Simulation summary

compound, space group, case, theory, remark, result, measured
monoclinic SnGe₂S₃, No. 11, -, r2SCAN+rVV10, -, formation energy from the elements -0.4 eV/atom, -
sulvanite-type copper vanadium telluride, -, -, an optimally tuned hybrid with spin-orbit coupling, -, computed energy band gap 1.0 eV, -
La3Cu4Ag2, C2/m, -, r²SCAN, -, bare intraband plasma frequency ħω_p 4.61 eV; unscreened plasma energy (minimum over polarisation directions) 3.81 eV; energy of the lowest plasmon mode 11.24 eV; localised surface plasmon Q factor (−ε_1/ε_2) for 633 nm light 1.5; total solar absorptance of an opaque surface 32 %; light transmittance τ_v of a 10 nm layer 49 %, -
Th2Re2Si2C, C2/m, -, HSE06 with spin–orbit coupling, -, "intrinsic σ/τ along the most conductive axis at room temperature 47 ×10¹⁸ per Ω m s; intrinsic σ/τ along the most conductive axis at 600 K 53 ×10¹⁸ per Ω m s; intrinsic σ/τ along the most conductive axis at 900 K 62 ×10¹⁸ per Ω m s; σ/τ (no doping, second principal direction, T = 300 K) 31 ×10¹⁸ per Ω m s; σ/τ (no doping, second principal direction, T = 600 K) 36 ×10¹⁸ per Ω m s; σ/τ (no doping, second principal direction, T = 900 K) 42 ×10¹⁸ per Ω m s", -
orthorhombic InCaCsS₃, No. 63, -, HSE, -, computed energy band gap 3.1 eV, -
rhombohedral ScAcF₆, No. 148, "Fᵢ center, growth conditions giving the lowest defect formation energy", r2SCAN with HSE06 band edges, -, E_form at the VBM (q = +1) 0.18 eV; E_form at the VBM (q = 0) 1.37 eV; E_form at the VBM (q = -1) 3.71 eV, -
hexagonal LaFBr₂, No. 194, cell parameters taken from LaFI₂, PBEsol+D3(BJ), -, computed energy band gap 3.8 eV, -
tetragonal manganese gallium oxide, No. 82, -, r2SCAN+U shifted to the HSE06 gap, -, "E_onset (direct absorption, α = 1/μm) 3.21 eV; computed absorption threshold measured from the band-gap energy 0.22 eV; E_onset (direct absorption, α = 10/μm) 5.07 eV; direct absorption coefficient at 589 nm 0.00 per μm; theoretical maximum power conversion efficiency of a 0.5 μm thick solar cell from direct absorption 3.0 %", -
hexagonal CrSr₃N₃, No. 176, valence-band holes, HSE06 with spin–orbit coupling, -, (S²σ/τ)_max at room temperature 0.0089 ×10¹⁰ W/(m K² s), -
trigonal SnSc₃CN, No. 164, -, r²SCAN, -, V_zz(Sn) -37.2 ×10²¹ V/m²; asymmetry parameter of the electric field gradient at Sn 0.00; V_zz(C) 0.21 ×10²¹ V/m²; asymmetry parameter of the electric field gradient at C 0.00; V_zz(N) 0.13 ×10²¹ V/m²; asymmetry parameter of the electric field gradient at N 0.00, -
triclinic Nb₄Ta₆O₂₂BrF₃, No. 1, -, r2SCAN+D4, -, exfoliation energy (E_exf) 5.7 meV/Å², -
tetragonal Rb₂N₃Br, No. 127, -, r2SCAN+rVV10, -, V/N 23 A^3/atom, -
D024 Pd₃Ti, -, -, AM05, -, V/N 14 A^3/atom, Pd3Ti (Pm-3m): volume = 13.94 Å³/atom (diffraction)
tetragonal In₃AuTa₄, No. 123, -, GGA-PBEsol, without LO-TO splitting, highest-frequency Γ mode without LO–TO splitting 181 cm⁻¹, -
"interface of LaGaO₃ with KNbO₃, strained to SrTiO₃ (001)", -, -, a dielectric-dependent hybrid with spin–orbit coupling, -, valence-band offset (LaGaO₃ minus KNbO₃) -0.0607 eV; computed band gap E_g of LaGaO₃ 5.78 eV; computed band gap E_g of KNbO₃ 2.98 eV, -
Ag3Sn2Si3P6, I-43m, -, HSE, -, computed energy band gap 0.5 eV, -
amorphous Ti75Ta25 oxide, -, -, r2SCAN+rVV10, a learned potential made the glass, "c_v (harmonic, 500 K) 0.593 J/(g K); c_v (harmonic, 600 K) 0.616 J/(g K)", -
tetragonal Ru₂LaAs₂, No. 139, -, r²SCAN, -, d_NN(Ru–As) 2.42 Å; d_NN(La–As) 3.32 Å, -
InAl5As3P3, P3m1, -2% biaxial strain in the (0001) plane, GGA-PBEsol, without LO-TO splitting, highest-frequency Γ mode without LO–TO splitting 461 cm⁻¹, -
monoclinic PuH₂CP₂O₆, No. 12, -, r2SCAN shifted to the HSE06 gap, -, long-wavelength refractive index 1.82; ε_∞ 3.31; index of refraction n for 589 nm light 1.86; Δn(λ → ∞) 0.090; birefringence at 589 nm 0.107; V_d 22, -
trigonal V₂ZrBaO₈, No. 164, mobile electrons, HSE06 with spin–orbit coupling, -, thermopower S with 1e+18 carriers/cm³ at room temperature -573 μV K⁻¹; thermopower S with 1e+19 carriers/cm³ at room temperature -377 μV K⁻¹; thermopower S with 1e+20 carriers/cm³ at room temperature -198 μV K⁻¹; thermopower S with 1e+21 carriers/cm³ at room temperature -69 μV K⁻¹, -
LuSbI6, C2, -, r2SCAN+rVV10, -, I 5p electron count per atom (filled states) 5.2; occupied I 5p band center relative to the valence band maximum -1.74 eV, -
tetragonal CuSrAs, No. 109, -, r²SCAN, -, Cu quadrupolar coupling constant C_Q (absolute value) 59.5 MHz; highest nuclear quadrupole resonance frequency of copper 29.7 MHz; V_zz(As) -9.19 ×10²¹ V/m²; asymmetry parameter of the electric field gradient at As 0.13; As quadrupolar coupling constant C_Q (absolute value) 69.1 MHz; highest nuclear quadrupole resonance frequency of arsenic 34.7 MHz, -
P2H4I3, C2/c, -, r2SCAN+rVV10, -, Im ε_inter at ħω = 3 eV 1.0; Im ε_inter at ħω = 5 eV 3.1, -